Simulation summary

According to WC, NaPb [No. 123] has a calculated electronic band gap of 0.00 eV.
According to r2SCAN, UO₂(SO₄) [No. 84] has a static dielectric constant ε_0 of 6.3.
At the PBEsol level, ScB₃N₄ [No. 215] (remark: doubtful) shows an average κ_L at room temperature of 9.114 W/(m K) and an orientation-averaged phonon thermal conductivity at room temperature for isotopically pure material of 9.137 W/(m K).
At the SCAN level, ScCd [Pm-3m] (on the lattice of AgCd) shows a density of states N(E) averaged over approximately E_F ± 0.2 eV of 0.711 states/eV per atom and a mean carrier speed at the Fermi energy of 4.524 10⁵ m/s.
At the r2SCAN level, LiPdGaCl₆ [No. 163] shows a density of states N(E) averaged over approximately E_F ± 0.4 eV of 0.482 states/eV per atom.
At the r2SCAN level, PdCuSn [No. 62] shows a mass density of 9.91 g/cm³, a cohesive energy per atom of 3.96 eV per atom and an electronic density of states at the Fermi level N(E_F) of 0.304 per eV per atom.
According to linear response in PBEsol, ThBiSb [I4/mmm] has an electron-phonon coupling strength of 0.24.
According to r2SCAN+rVV10, SeO₂ [No. 57] has an incompressibility of 31 GPa.
According to PET-OMat-S (machine-learned potential), Ag₂NiSn [No. 225] has a V/N of 17.3 A^3/atom.
According to r2SCAN+rVV10, Tl₂Se₃Cl₂ [No. 5] has a rigidity modulus of 8.8 GPa and an E-modulus of 22.8 GPa.
According to r2SCAN, Co₃H [No. 182] has a mass density of 8.74 g/cm³, a cohesive energy per atom of 4.07 eV per atom and an electronic density of states at the Fermi level N(E_F) of 0.557 per eV per atom.
At the PBE level, LaNi2Si2 [I4/mmm] shows a rigidity modulus of 61.2 GPa and an E-modulus of 157 GPa.
According to r2SCAN+U, CsMnO₄ [No. 62] has a mass density of 3.64 g/cm³ and an energy above the convex hull of competing phases of 61 meV per atom. When it is measured, the density is 3.597 g/cm³ (orthorhombic).
At the PBEsol level, ordered Ge₀.₁₂₅Si₀.₈₇₅ [No. 115] shows a transverse elastic wave velocity in the polycrystal of 4.696 km s⁻¹ and an elastic Debye temperature θ_D of 567.0 K.
According to r2SCAN+rVV10, CsHgCl₂F [No. 140] has a magnetization M of 0.00 μB/atom.
At the PET-OMAD-S (machine-learned potential) level, ordered Cs₀.₅Na₀.₅I [No. 123] shows a V/N of 47.0 A^3/atom.
At the HSE06 level, TlTaF6 [P42/mcm] shows a calculated electronic band gap of 6.09 eV.
At the r2SCAN+rVV10 level, TlCdICl₂ [No. 15] shows a mass density of 5.75 g/cm³ and a cohesive energy per atom of 2.67 eV per atom.
According to r2SCAN+U, CoVO₃ [No. 2] has a rigidity modulus of 76 GPa and an E-modulus of 200 GPa.
According to r2SCAN, rutile IrO₂ (-2.25% biaxial strain in the (100) plane, other dimensions held) has a density of states N(E) averaged over approximately E_F ± 0.2 eV of 0.443 states/eV per atom, an orientationally averaged unscreened plasma frequency of 4.088 eV, a (ρλ)_avg over directions of 11.58 10⁻¹⁶ Ω m², a strain energy per atom of 25.01 meV per atom and a mean biaxial stress (tension positive) of -17.69 GPa.
At the r2SCAN level, Cs₂Te₃ [No. 36] shows a mass density of 4.59 g/cm³ and an energy above the convex hull of competing phases of -24 meV per atom.
According to PBEsol, SnGeO4 [Cmmm] has a minimum optical phonon frequency ω_min at the Γ point (imaginary modes negative) of 116.3 cm-1, an average κ_L at room temperature of 29.92 W/(m K) and an orientation-averaged phonon thermal conductivity at room temperature for isotopically pure material of 31.05 W/(m K).
According to PBEsol+D3(BJ), Na₂Au [No. 140] has a V/N of 22.7 A^3/atom. Experiment gives it a volume of 25.31 Å³/atom (diffraction).
According to r2SCAN, Au₃TaS₄ [No. 215] has an enthalpy of formation of -0.39 eV per atom.